DFT results

* K₂Mn₂P₂O₇F₂ (space group Pbcn): HSE06 hybrid DFT computed least direct gap 4.92 eV
* C₁₄H₁₆N₂ (space group P2₁/c): r2SCAN+rVV10 computed least direct gap 3.27 eV
* KBr (space group Pm-3m): HSE06 hybrid DFT computed least direct gap 5.63 eV, computed band gap with spin-orbit coupling 5.30 eV [observed: KBr (Fm-3m): band gap 7.6 eV, band gap 7.4 eV]
* ordered Mg₀.₅Cd₀.₅In₂S₄ (space group R3m): r2SCAN meta-GGA computed least direct gap 1.31 eV
* Nb₃AcO₉ (space group P2₁2₁2₁): HSE06 hybrid DFT computed least direct gap 3.65 eV
* MgCdZn2Te4 (space group I-42m): r2SCAN+rVV10 computed least direct gap 1.82 eV
* C12H10N2S2 (space group P21): HSE06 hybrid DFT computed least direct gap 3.52 eV, computed band gap with spin-orbit coupling 3.52 eV
* BiCa₄PO (space group I4mm): HSE06 hybrid DFT computed least direct gap 1.90 eV, computed band gap with spin-orbit coupling 1.27 eV, computed least direct gap with spin-orbit coupling 1.41 eV
* BeZnS₂ (space group I4̄2d): HSE06+D3 computed least direct gap 4.04 eV, density 3.53 g/cm³, energy above competing phases 13 meV/atom
* calcium metavanadate (CaV₂O₆) (space group C2/m): r2SCAN+D4 computed least direct gap 3.24 eV
* TiPuRbBr₆ (space group Cc): r2SCAN+U+rVV10 computed least direct gap 0.69 eV, computed band gap with spin-orbit coupling 0.79 eV
* Li4AuI5 (space group R3m): HSE06 hybrid DFT computed least direct gap 2.18 eV, computed band gap with spin-orbit coupling 2.00 eV, computed least direct gap with spin-orbit coupling 2.00 eV
* Mo₂TaKSe₆ (space group P6̄2m): HSE06 hybrid DFT computed least direct gap 1.35 eV, computed band gap with spin-orbit coupling 1.20 eV
* FeSrO₂I (space group C2/m): HSE06 hybrid DFT computed least direct gap 2.73 eV, computed band gap with spin-orbit coupling 2.52 eV
* CaMo2O4 (space group Pmmn): HSE06 hybrid DFT computed least direct gap 2.82 eV
* C2H8N6O2 (space group Pna21): HSE06 hybrid DFT computed least direct gap 6.85 eV, computed band gap with spin-orbit coupling 6.75 eV
* CrSnS3 (space group R-3): HSE06 hybrid DFT computed least direct gap 1.25 eV
* RuCa₂K₃O₆ (space group C2/m): HSE06 hybrid DFT computed least direct gap 3.11 eV
* CdBa₂F₆ (space group Immm): HSE06 hybrid DFT computed least direct gap 6.87 eV, computed band gap with spin-orbit coupling 6.83 eV
* C₁₃H₁₀Cl₂O₃ (space group P1̄): HSE06 hybrid DFT computed least direct gap 3.85 eV, computed band gap with spin-orbit coupling 3.84 eV
* YbICl₂ (space group C2/m): HSE06 hybrid DFT computed least direct gap 1.01 eV
* Y3WN5 (space group P3121): r2SCAN meta-GGA computed least direct gap 1.89 eV
* SnZnAg₂Cl₆ (space group R3): r2SCAN meta-GGA computed least direct gap 3.28 eV, computed band gap with spin-orbit coupling 2.97 eV
* indium(I) tetrafluoroborate (InBF₄) (space group Pmn2₁): HSE06 hybrid DFT computed least direct gap 5.40 eV, computed band gap with spin-orbit coupling 5.32 eV